{"compound": "InAl2P2Sb", "space_group": "P3m1, #156", "system": "same cell size and shape as InAl2P2As", "method": "revTPSS", "calculated bandgap energy [eV]": 0.00}
{"compound": "Li5NiCuSi2", "space_group": "P21/m, #11", "method": "DFT (r2SCAN)", "calculated bandgap energy [eV]": 0.00}
{"compound": "double perovskite Sr2ZnTeO6", "space_group": "I4/m, #87", "method": "hybrid DFT (HSE06)", "calculated bandgap energy [eV]": 3.46, "experiment": "Sr2ZnTeO6 (C2/m): band gap = 4.14 eV (powder, 298 K, diffuse reflectance)"}
{"compound": "antimony selenide iodide", "space_group": "P3m1, #156", "method": "r2SCAN+D4", "calculated bandgap energy [eV]": 1.39, "experiment": "SbSeI (Pnma): optical gap = 1.66 eV (single crystal, 300 K, optical transmission)"}
{"compound": "LaRu3Si2", "space_group": "P6/mmm", "method": "vdW-DF", "calculated bandgap energy [eV]": 0.00, "experiment": "LaRu3Si2 (phase not stated): band gap = 0 eV (a metal, no gap)"}
{"compound": "SrBiO2Cl", "space_group": "Cmcm, #63", "method": "hybrid DFT (HSE06)", "calculated bandgap energy [eV]": 4.51, "experiment": "band gap = 3.5 eV (powder)"}
{"compound": "NaPF6", "space_group": "Fm-3m", "system": "+1.5% biaxial strain in the (001) plane", "method": "HSE06@PBE", "calculated bandgap energy [eV]": 9.72}
{"compound": "NaPa2TaO8", "space_group": "I-42m, #121", "method": "hybrid DFT (HSE06)", "calculated bandgap energy [eV]": 4.70}